Compound; Space group; Case; Theory; Remark; Result; experiment
TiSnO₄; Cmmm, No. 65; (0 1 0)-oriented surface, atoms: as cut; r2SCAN+rVV10; -; "surface semilocal ionisation energy 7.48 eV; surface semilocal electron affinity 5.25 eV"; -
Zr₃RuGa₃; C2/m, No. 12; -; r2SCAN; -; resistivity times mean free path along worst axis 32.7 ×10⁻¹⁶ Ω m²; -
Sr₃Pd₂As₃; Cmcm, No. 63; -; r2SCAN+rVV10; -; theoretical band gap 0.0 eV; -
Be₄B; P4/nmm, No. 129; -; BEEF-vdW; -; "lattice constant a 3.342 Å; lattice constant c 7.022 Å"; a = 3.369, c = 7.05 Å (diffraction)
Ba₂BO₃Br; P321, No. 150; -; AM05; -; formation energy -2.7 eV/atom; -
Ba₂Cu₂O₅; Pna2₁, No. 33; -; r2SCAN+U; -; theoretical least direct gap 1.40 eV; -
Pr₂SiO₄(CN₂); P1̄, No. 2; (0 0 1)-oriented surface, ON-terminated, with Pr beneath, from the bulk band edges; r2SCAN; 4f levels left out; surface electron affinity 1.3 eV; -
ordered ScTe₀.₅S₀.₅; P6₃/mmc, No. 194; -; HSE06; -; theoretical band gap with spin-orbit coupling 0.00 eV; -